{"compound": "double perovskite InO6Sr2Ta(1 0 -1) slab", "system": "O-terminated, with O and O beneath", "method": "r2SCAN", "outer atoms move out from slab middle (O) [Å]": -0.29}
{"compound": "monoclinic Bi4S5Se", "space_group": "C2/m", "system": "Ga interstitial (Ga_i)", "method": "a hydrogen-like model (on r2SCAN+rVV10's band mass)", "remark": "a hydrogen-like estimate", "defect's donor level, below the conduction-band bottom [eV]": 0.00}
{"compound": "C8H5CuN2O2", "space_group": "P21/c", "method": "r2SCAN+rVV10", "hole mass (along c) [m_e]": 10, "hole mass (along b) [m_e]": 22}
{"compound": "monoclinic As2O7Zn2", "space_group": "C2/c", "system": "missing As atom (VAs), site 8f at 0.1 0.0 0.31", "method": "r2SCAN with HSE06 band edges", "unpaired electrons (charge +3)": 0.00, "unpaired electrons (charge +2)": 1, "unpaired electrons (charge +1)": 0.00, "unpaired electrons (charge -1)": 2, "unpaired electrons (charge -2)": 1, "unpaired electrons (charge -3)": 0.00}
{"compound": "rhombohedral P2S8Sr3", "space_group": "R-3c", "system": "at 300 K", "method": "r2SCAN+rVV10", "median free path (heat carriers) [nm]": 7.6, "median speed (heat carriers) [km/s]": 1.9, "median lifetime (heat carriers) [ps]": 3.3}
{"compound": "Mn2VO6", "space_group": "P42/mnm", "method": "r2SCAN+U", "remark": "without LO-TO splitting", "highest zone-center phonon frequency [cm⁻¹]": 757}
{"compound": "coloradoite (HgTe)", "system": "-2% biaxial strain in the (110) plane", "method": "LAK", "volume [Å³ per atom]": 37, "observed": "unstrained HgTe (F-43m): volume = 33.85 Å³/atom (diffraction)"}
{"compound": "tetragonal Fe2Pt9Ti", "space_group": "P4/mmm", "method": "HSE06", "calculated band gap [eV]": 0.0}
{"compound": "bcc Nb", "method": "PBE+D3", "elastic constant C33 [GPa]": 265, "elastic constant C44 [GPa]": 17.9, "elastic constant C66 [GPa]": 17.9, "observed": "C44 = 28.4 GPa (bcc)"}
{"compound": "tetragonal Fr4PtS", "space_group": "P4/mmm", "method": "r2SCAN", "mean electron effective mass [electron masses]": 0.34}
{"compound": "tetragonal LaLiOSe", "space_group": "P4/nmm", "method": "r2SCAN+D3(BJ)", "static dielectric constant": 16}
{"compound": "eta-CNb4Ni2", "method": "r2SCAN", "plasma frequency [eV]": 1.56, "rms Fermi velocity [×10⁵ m/s]": 1.11, "resistivity times mean free path [×10⁻¹⁶ Ω m²]": 26.6}